Computed values

| compound | space group | case | method | remark | result | experiment |
|---|---|---|---|---|---|---|
| junction between KTaxNb1−xO3 (x = 0.75) and Ba0.5Pb0.5Hf0.75Ti0.25O3 grown on PrScO3(001) | - | - | a dielectric-dependent hybrid+SOC | - | VBO (KTa0.75Nb0.25O3 relative to Ba0.5Pb0.5Hf0.75Ti0.25O3) -0.561 eV; calculated band gap Eg of KTa0.75Nb0.25O3 3.356 eV; calculated band gap Eg of Ba0.5Pb0.5Hf0.75Ti0.25O3 3.696 eV | - |
| LaIr2PdAl4 | R-3m | - | DFT (r2SCAN) | - | N(EF) 0.38 per eV per atom | - |
| Al6Ge5 | R-3c | - | DFT (r2SCAN) | - | centroid of the Al-projected phonon DOS 242 cm⁻¹; centroid of the Ge-projected phonon DOS 159 cm⁻¹ | - |
| Cu3Sn | P63/mmc | dilute Al solute | DFT (r2SCAN) | it replaces Sn; with a chemical potential of 0.0 eV for the replaced atom | solution enthalpy referenced to the pure solute element -0.69 eV | - |
| Ta2PtS6 | C2/m | - | r2SCAN+rVV10 | - | absorption cross section per particle volume (C_abs/V) for a small sphere immersed in water, 400 to 700 nm 6.5 μm²/μm³; absorption cross section per particle volume (C_abs/V) for a small sphere immersed in water, 700 to 1350 nm 5.0 μm²/μm³ | - |
| AgHg2AlSe2S2 | Cm | - | hybrid DFT (HSE06) | - | heat of formation -0.50 eV/atom | - |
| Ba2ZnN2 | I4/mmm | - | DFT (r2SCAN) | - | root-mean-square displacement of Ba along one axis at 0 K 0.040 Å; root-mean-square displacement of Zn along one axis at 0 K 0.046 Å; root-mean-square displacement of N along one axis at 0 K 0.072 Å | - |
| AlSi8As | R3m | - | r2SCAN+rVV10 | - | cell volume per atom 20.6 Å3/atom | - |
| La5Ni2Al3 | Cmcm | neutral La vacancy defect, 8g position, fractional coordinates 0.22, 0.76, 0.25, La-rich chemical potential | DFT (r2SCAN) | - | defect formation enthalpy ΔHf 1.61 eV | - |
| In5Ga6Sn | C2/m | - | DFT (r2SCAN) | - | CIE 1976 lightness 96; CIE a* 0.00; color parameter b* 0.00; chroma C* 0.00 | - |
| TiN contact to InP(001) | - | - | DFT (r2SCAN) | - | areal energy density of the interface 1.42 J/m^2 | - |
| TiMn | Pm-3m | - | r2SCAN+DMFT at 600 K with a fixed double counting | - | magnetic-ion PDOS normalized to the total DOS at the poorer DMFT gap edge (0 when the gap is absent or determined by a wide band) 0.00 %; DMFT lasting moment m averaged over the Mn sites 0.49 μ_B | - |
| LaOS | Cmce | - | GW (G₀W₀@r2SCAN) | - | calculated smallest direct band-gap energy Eg,dir 3.63 eV; spectral weight of the quasiparticle peak at the VBM 0.78; quasiparticle weight at the conduction band minimum 0.80; calculated band gap including spin-orbit coupling 3.06 eV; calculated smallest direct gap including spin–orbit coupling (SOC) 3.63 eV | band gap 2.56 eV (powder, diffuse reflectance) |
| CaCoP | P213 | - | DFT (r2SCAN) | - | unscreened Drude plasma frequency ħω_p 2.25 eV; lowest plasmon energy 7.29 eV; plasmonic figure of merit −ε′/ε″ at 633 nm 0.10; solar-weighted absorptance of an optically thick sample 44 %; daylight transmission at 10 nm thickness 30 %; avg. Im ε_inter for λ from 800 to 2500 nm 37 | - |
| MgLi2SiS4 | I-42m | - | DD-r2SCANH | - | calculated bandgap 5.12 eV | - |
| Si2N2O | Cmc21 | O on N's site next to O on N's site | hybrid DFT (HSE06) | the host may rearrange around O_N–O_N(0) | net spin moment at charge 0 0 μ_B | - |
| Ba2PtIrN2 | Pmmm | - | DFT (r2SCAN) | - | heat of formation -0.72 eV/atom | - |
| Sc5Au2Sb | I4/mcm | - | DFT (r2SCAN) | - | principal EFG component Vzz at the Sb site -8.12 ×10²¹ V/m²; EFG asymmetry parameter η at the Sb site 0.00; Sb NQCC (absolute value) 107 MHz; maximum antimony nuclear quadrupole resonance (NQR) frequency 32.0 MHz | - |
| KSmS2(10-14) on Si(110), lattice match 2 | - | - | r2SCAN+rVV10 with HSE06 band edges | 4f levels left out | VBO (KSmS2 relative to Si) -1.75 eV; CBO (KSmS2 relative to Si) 0.228 eV | - |
| AgPb2Cu2V3O12 | I41/a | - | r2SCAN+U | the magnetic order is undecided | site magnetic moment (max.) 0.74 μ_B; spontaneous magnetization 0.00 T; energy advantage of parallel spin alignment over the best alternative arrangement 0.0 meV per magnetic atom | - |
| NaTlUF6 | P-31c | - | r2SCAN+U | - | principal EFG component Vzz at the F site 1.85 ×10²¹ V/m²; EFG asymmetry parameter η at the F site 0.50 | - |
| Ga3P2As | I-4m2 | - | MS2 | - | calculated bandgap 1.75 eV | - |
| amorphous Sb35As29S36 | - | - | r2SCAN+rVV10 | a learned potential made the glass | density 4.60 g/cm^3 | - |
| NaGeAs | P3m1 | - | PET-OMat-S (machine-learned potential) | without LO-TO splitting | highest phonon wavenumber at q = 0 (without LO–TO splitting) 253 cm⁻¹ | - |